Simulation summary

At the HSE level, Ba2SbVO6 in P4/mmm (spins ferromagnetic) shows a theoretical Eg of 0.0 eV.
At the PBE0@PBE level, NaBiTe2 in R-3m shows a theoretical Eg of 2.2 eV.
According to DD-r2SCANH with spin-orbit coupling, LiGe2S in P-3m1 has a theoretical Eg of 0.6 eV.
According to LDA, ordered SnS0.5Se1.5 in P-3m1 (+1% uniaxial deformation along [1-100]) has a theoretical Eg of 0.3 eV.
According to HSE, CsNiF5 in Immm has a theoretical Eg of 2.0 eV.
According to HSEsol, CuPS3 in C2221 has a theoretical Eg of 2.4 eV. As measured, CuPS3 (P42/mnm) has a band gap of 2.2 eV (298 K, UV-vis diffuse reflectance).
At the LAK level, löllingite-type ruthenium diarsenide ((001)-plane biaxial strain: +1%) shows a theoretical Eg of 0.7 eV. Experimentally, unstrained RuAs2 (Pnnm) has an optical gap of 0.8 eV (powder, 295 K, approximate, diffuse reflectance).
According to HSE06@PBE, chalcopyrite lithium indium telluride has a theoretical Eg of 2.2 eV. Experiment gives it a band gap of 1.46 eV (chalcopyrite).